{"compound": "Mn4SrO8", "space_group": "P21/c", "method": "HSE06", "calculated smallest valence-to-conduction band separation at the same k-point [eV]": 3.18, "ρ_calc [g/cm^3]": 4.74, "signed distance to the hull of all other phases (positive above) [meV/atom]": -11}
{"compound": "CaHfO3/Ba0.5Sr0.5Hf0.25Sn0.75O3 on Ba0.5Sr0.5Hf0.25Sn0.75O3(001)", "method": "a dielectric-dependent hybrid + SOC", "barrier height for holes going from CaHfO3 to Ba0.5Sr0.5Hf0.25Sn0.75O3 [eV]": 0.200, "calculated band gap Eg of CaHfO3 [eV]": 6.509, "calculated band gap Eg of Ba0.5Sr0.5Hf0.25Sn0.75O3 [eV]": 4.963}
{"compound": "IrAgSbO6", "space_group": "P-31c", "method": "HSE06", "magnitude of the largest Ir magnetic moment within atomic spheres [μ_B]": 1.06, "magnitude of the largest O magnetic moment within atomic spheres [μ_B]": 0.17}
{"compound": "Fe2AcRaO5", "space_group": "P4/mmm", "method": "r2SCAN", "shear modulus [GPa]": 71, "Young's modulus E [GPa]": 182}
{"compound": "amorphous Sb35Te65", "method": "r²SCAN+rVV10", "remark": "a learned potential made the glass", "harmonic heat capacity at 500 K [J/(g K)]": 0.197, "harmonic heat capacity at 600 K [J/(g K)]": 0.198}
{"compound": "CsGdCdSe3", "space_group": "Cmcm", "method": "vdW-DF-cx", "cell volume per atom [Å^3/atom]": 31.0, "lab value": "volume 31.48 Å³/atom (153 K, diffraction)"}
{"compound": "chalcopyrite AgInSe2", "space_group": "I-42d", "system": "+1.6% uniaxial strain along [001]", "method": "SevenNet-l3i5 (machine-learned potential)", "cell volume per atom [Å^3/atom]": 29.1, "lab value": "unstrained AgInSe2 (I-42d): volume 27.27 Å³/atom (diffraction)"}
{"compound": "PtTaZr", "space_group": "P4/nmm", "method": "HSE06", "calculated energy band gap [eV]": 0.00}